Q: What does HSE06 + SOC give for holes in TeSe2 (C2)?
A: The highest power factor over relaxation time (with a coefficient of at least 100 microvolt per K, 300 K) is 29 ×10¹⁰ W/(m K² s).

Q: What does r2SCAN+rVV10 give for LaCCl (C2/m)?
A: The mean surface energy of the equilibrium shape is 0.25 J/m², the share of the equilibrium shape on its main form of face is 70 %, the flatness of the equilibrium shape is 5.31, the elongation of the equilibrium shape is 1.02, the sphericity of the equilibrium shape is 0.59 and the formation energy of a 5 nm particle is -1.470 eV per atom.

Q: What does r²SCAN give for Mo2IrPt (Pmm2)?
A: The elastic constant (C44) is 166 GPa, the elastic constant (C55) is 157 GPa and the elastic constant (C66) is 167 GPa.

Task: estimate the r2SCAN+D4 result for B4C (Cm) (remark: in the model cell's axes, which needn't be the real crystal's).
Answer: elastic constant C11 527 GPa, elastic constant C12 95.2 GPa, elastic constant C13 91.2 GPa, elastic constant C33 579 GPa, elastic constant C44 221 GPa and elastic constant C66 202 GPa

Q: What does PET-OMat-S (machine-learned potential) give for the calcium ruthenium bismuth oxide Ca2RuBiO6 (C2/m) (remark: without LO-TO splitting)?
A: The highest zone-center phonon is 658 cm-1.

Task: estimate the r²SCAN result for α-aluminum arsenate.
Answer: band edge's slope at 300 K (conduction edge at a fixed lattice) -0.54 meV/K, band edge's zero point shift (conduction edge at a fixed lattice) -259 meV and band edge's shift at 300 K (conduction edge at a fixed lattice) -360 meV

Q: What does r2SCAN+rVV10 give for the rubidium copper bromide RbCuBr6 (P-1)?
A: The energy above hull is 49 meV/atom, the cohesive energy is 2.37 eV/atom and the density is 4.36 g/cm³.

Q: What does revPBE give for zirconium dodecaboride (Fm-3m)?
A: The isotropic shear modulus is 201 GPa, the isotropic Young's modulus is 466 GPa, the isotropic Poisson's ratio is 0.158, the elastic constant C11 is 424 GPa, the elastic constant C12 is 129 GPa and the elastic constant C13 is 129 GPa.
As measured, it has a C11 of 443 GPa (low-temperature measurement) and a C12 of 129 GPa (low-temperature measurement).

Task: estimate the r2SCAN+U+rVV10 result for the thallium manganese chloride Tl6MnCl8 (Fm-3m).
Answer: formation energy -1.21 eV/atom

Task: estimate the r²SCAN result for the Ti-Nb-W-Al compound TiNb5W2Al4 (I4mm) (strained +3.6% in shear between [110] and [001]).
Answer: lowest optical phonon at the zone centre (negative if imaginary) 44.35 cm⁻¹

Q: What does r²SCAN give for InNbSeS (P3m1)?
A: The field gradient Vzz (In) is 3.34 ×10²¹ V/m², the field gradient's asymmetry (In) is 0.00, the quadrupole coupling size (In) is 62.3 MHz, the highest NQR line (In) is 10.4 MHz, the field gradient Vzz (Nb) is -4.83 ×10²¹ V/m² and the field gradient's asymmetry (Nb) is 0.00.

Task: estimate the r²SCAN result for a self-trapped hole (STH) in stannite-type copper zinc germanium selenide (remark: no self-trapped carrier was found).
Answer: trapping energy 0.00 eV